Computed values

Task: estimate the HSE06 hybrid DFT result for GaNa2NiO4 (P2/m).
Answer: theoretical band gap 1.9 eV

Q: What does r2SCAN meta-GGA give for GeMn (C2/m)?
A: The log moment slope with log volume is 0.87 and the hydrostatic bulk modulus is 70.0 GPa.
In experiments on GeMn (cubic B20, P213), the bulk modulus is 106 GPa (powder, neutron diffraction under pressure).